First-principles data

Compound	Space group	Functional	Result	experiment
CrPt6V	P-6m2	DFT-r2SCAN	energy above the hull (EAH) 67 meV atom⁻¹; atomization energy per atom 5.66 eV/atom; density of states at the Fermi energy 1.30 per eV per atom; γ_bare 24.56 mJ/(mol K²); density ρ 17.82 g/cm³; formation energy with SOC -0.368 eV/atom	-
Ag3AlSr2Zn4	P-4m2	DFT-r2SCAN	energy above the hull (EAH) 56 meV atom⁻¹; atomization energy per atom 2.39 eV/atom; density of states at the Fermi energy 0.52 per eV per atom; γ_bare 12.4 mJ/(mol K²); density ρ 6.10 g/cm³	-
InNb3Rh4	Pmma	DFT-r2SCAN	energy above the hull (EAH) 50 meV atom⁻¹; atomization energy per atom 5.87 eV/atom; density of states at the Fermi energy 0.68 per eV per atom; γ_bare 12.88 mJ/(mol K²); density ρ 10.52 g/cm³	-
BiCMg2Y	P4/mmm	DFT-r2SCAN	energy above the hull (EAH) 30 meV atom⁻¹; atomization energy per atom 3.91 eV/atom; density of states at the Fermi energy 0.09 per eV per atom; γ_bare 1.10 mJ/(mol K²); density ρ 5.90 g/cm³; formation energy with SOC -0.408 eV/atom	-
AgCu5	P4/mmm	DFT-r2SCAN	energy above the hull (EAH) 61 meV atom⁻¹; atomization energy per atom 3.66 eV/atom; density of states at the Fermi energy 0.29 per eV per atom; γ_bare 4.08 mJ/(mol K²); density ρ 9.46 g/cm³	-
BaNi2P2Sr	P-3m1	DFT-r2SCAN	energy above the hull (EAH) 109 meV atom⁻¹; atomization energy per atom 4.22 eV/atom; density of states at the Fermi energy 0.70 per eV per atom; γ_bare 9.84 mJ/(mol K²); density ρ 5.35 g/cm³	-
MnNi6Zn	P4/mmm	DFT-r2SCAN	energy above the hull (EAH) 14 meV atom⁻¹; atomization energy per atom 4.23 eV/atom; density of states at the Fermi energy 0.58 per eV per atom; γ_bare 10.96 mJ/(mol K²); density ρ 8.87 g/cm³	-
Nb5PSi3	P6_3/mcm	DFT-r2SCAN	energy above the hull (EAH) 100 meV atom⁻¹; atomization energy per atom 6.20 eV/atom; density of states at the Fermi energy 0.57 per eV per atom; γ_bare 12.15 mJ/(mol K²); density ρ 6.86 g/cm³	-
Cu4AuAl	C2/m	DFT-r2SCAN	energy above the hull (EAH) 13 meV atom⁻¹; atomization energy per atom 3.92 eV/atom; density of states at the Fermi energy 0.29 per eV per atom; γ_bare 4.14 mJ/(mol K²); density ρ 10.22 g/cm³; formation energy with SOC -0.160 eV/atom	-
Al2HfNi9	P4/mmm	DFT-r2SCAN	energy above the hull (EAH) 8 meV atom⁻¹; atomization energy per atom 5.06 eV/atom; density of states at the Fermi energy 0.59 per eV per atom; γ_bare 16.6 mJ/(mol K²); density ρ 9.15 g/cm³; formation energy with SOC -0.443 eV/atom	-
Au6Cu2Pd3	P-1	DFT-r2SCAN	energy above the hull (EAH) 30 meV atom⁻¹; atomization energy per atom 3.78 eV/atom; density of states at the Fermi energy 0.29 per eV per atom; γ_bare 7.5 mJ/(mol K²); density ρ 15.58 g/cm³; formation energy with SOC -0.095 eV/atom	-
Co2KRbSe4	C2	r2SCAN+rVV10	energy above the hull (EAH) 48 meV atom⁻¹; atomization energy per atom 3.53 eV/atom; density of states at the Fermi energy 0.35 per eV per atom; γ_bare 6.48 mJ/(mol K²); density ρ 4.30 g/cm³	-
Ga5Mg5Zn2	C2/m	DFT-r2SCAN	energy above the hull (EAH) 67 meV atom⁻¹; atomization energy per atom 2.24 eV/atom; density of states at the Fermi energy 0.34 per eV per atom; γ_bare 9.6 mJ/(mol K²); density ρ 4.52 g/cm³	-
Sr4AuIn	C2/c	DFT-r2SCAN	energy above the hull (EAH) 64 meV atom⁻¹; atomization energy per atom 2.63 eV/atom; density of states at the Fermi energy 0.85 per eV per atom; γ_bare 12.00 mJ/(mol K²); density ρ 4.58 g/cm³; formation energy with SOC -0.465 eV/atom	-
AlCNbZr	P-6m2	DFT-r2SCAN	energy above the hull (EAH) 52 meV atom⁻¹; atomization energy per atom 6.50 eV/atom; density of states at the Fermi energy 0.37 per eV per atom; γ_bare 3.44 mJ/(mol K²); density ρ 5.86 g/cm³	-
BCaSn	P-6m2	DFT-r2SCAN	energy above the hull (EAH) 533 meV atom⁻¹; atomization energy per atom 3.92 eV/atom; density of states at the Fermi energy 0.31 per eV per atom; γ_bare 2.19 mJ/(mol K²); density ρ 4.67 g/cm³; formation energy with SOC -0.077 eV/atom	-
Au2CaPt	P4/mmm	DFT-r2SCAN	energy above the hull (EAH) 99 meV atom⁻¹; atomization energy per atom 4.26 eV/atom; density of states at the Fermi energy 0.16 per eV per atom; γ_bare 1.56 mJ/(mol K²); density ρ 14.29 g/cm³; formation energy with SOC -0.595 eV/atom	-
Ba2Sn2Bi2As	C2/m	r2SCAN+rVV10	energy above the hull (EAH) 93 meV atom⁻¹; atomization energy per atom 3.45 eV/atom; density of states at the Fermi energy 0.46 per eV per atom; γ_bare 7.63 mJ/(mol K²); density ρ 6.94 g/cm³; formation energy with SOC -0.672 eV/atom	-
CuNi2Sr	R-3m	DFT-r2SCAN	energy above the hull (EAH) 25 meV atom⁻¹; atomization energy per atom 3.77 eV/atom; density of states at the Fermi energy 0.73 per eV per atom; γ_bare 6.84 mJ/(mol K²); density ρ 6.00 g/cm³	-
F9FrZn3	P6/mmm	DFT-r2SCAN	energy above the hull (EAH) 0.0 meV atom⁻¹; density of states at the Fermi energy 0.37 per eV per atom; γ_bare 11.3 mJ/(mol K²); density ρ 5.30 g/cm³; formation energy with SOC -2.287 eV/atom	-
Ag3Sb	Pmmn	DFT-r2SCAN	energy above the hull (EAH) 44 meV atom⁻¹; atomization energy per atom 2.74 eV/atom; density of states at the Fermi energy 0.20 per eV per atom; γ_bare 1.88 mJ/(mol K²); density ρ 9.50 g/cm³; formation energy with SOC 0.046 eV/atom	formation enthalpy -0.001347 eV/atom (powder); Ag3Sb (dyscrasite): density 9.74 g/cm³ (given as specific gravity)
Ba6As2IBr3	C2/m	r2SCAN+rVV10	energy above the hull (EAH) 22 meV atom⁻¹; atomization energy per atom 3.96 eV/atom; density of states at the Fermi energy 0.36 per eV per atom; γ_bare 10.2 mJ/(mol K²); density ρ 4.92 g/cm³; formation energy with SOC -1.839 eV/atom	-
Cu5Pt	Cm	DFT-r2SCAN	energy above the hull (EAH) 44 meV atom⁻¹; atomization energy per atom 4.26 eV/atom; density of states at the Fermi energy 0.32 per eV per atom; γ_bare 4.50 mJ/(mol K²); density ρ 11.6 g/cm³; formation energy with SOC -0.062 eV/atom	-
In3S3Se	I-43m	DFT-r2SCAN	energy above the hull (EAH) 71 meV atom⁻¹; atomization energy per atom 3.33 eV/atom; density of states at the Fermi energy 0.27 per eV per atom; γ_bare 4.41 mJ/(mol K²); density ρ 5.30 g/cm³	-
Ta4CuP	P4/mcc	DFT-r2SCAN	energy above the hull (EAH) 69 meV atom⁻¹; atomization energy per atom 6.90 eV/atom; density of states at the Fermi energy 0.68 per eV per atom; γ_bare 9.54 mJ/(mol K²); density ρ 14.5 g/cm³; formation energy with SOC -0.386 eV/atom	-
Mn3Na4NiS8	R-3m	DFT-r2SCAN	energy above the hull (EAH) 25 meV atom⁻¹; atomization energy per atom 3.67 eV/atom; density of states at the Fermi energy 0.26 per eV per atom; γ_bare 9.9 mJ/(mol K²); density ρ 3.31 g/cm³	-
La5S8	I-4	r2SCAN+rVV10	energy above the hull (EAH) 117 meV atom⁻¹; atomization energy per atom 5.86 eV/atom; density of states at the Fermi energy 0.57 per eV per atom; γ_bare 17.6 mJ/(mol K²); density ρ 4.76 g/cm³	-
CuMgPd4	C2/m	DFT-r2SCAN	energy above the hull (EAH) 36 meV atom⁻¹; atomization energy per atom 3.99 eV/atom; density of states at the Fermi energy 0.45 per eV per atom; γ_bare 6.30 mJ/(mol K²); density ρ 9.82 g/cm³	-
TaZnGaAl	I-4m2	DFT-r2SCAN	energy above the hull (EAH) 109 meV atom⁻¹; atomization energy per atom 4.13 eV/atom; density of states at the Fermi energy 0.30 per eV per atom; γ_bare 2.80 mJ/(mol K²); density ρ 9.26 g/cm³; formation energy with SOC -0.169 eV/atom	-
Bi5Co2Hf4	P2/m	r2SCAN+rVV10	energy above the hull (EAH) 143 meV atom⁻¹; atomization energy per atom 4.65 eV/atom; density of states at the Fermi energy 0.45 per eV per atom; γ_bare 11.6 mJ/(mol K²); density ρ 10.55 g/cm³; formation energy with SOC -0.141 eV/atom	-
GaN2PTi4	P-6m2	DFT-r2SCAN	energy above the hull (EAH) 51 meV atom⁻¹; atomization energy per atom 5.75 eV/atom; density of states at the Fermi energy 0.32 per eV per atom; γ_bare 6.00 mJ/(mol K²); density ρ 5.30 g/cm³	-
Cu2RhSr2	Immm	DFT-r2SCAN	energy above the hull (EAH) 47 meV atom⁻¹; atomization energy per atom 3.50 eV/atom; density of states at the Fermi energy 0.42 per eV per atom; γ_bare 5.00 mJ/(mol K²); density ρ 6.10 g/cm³	-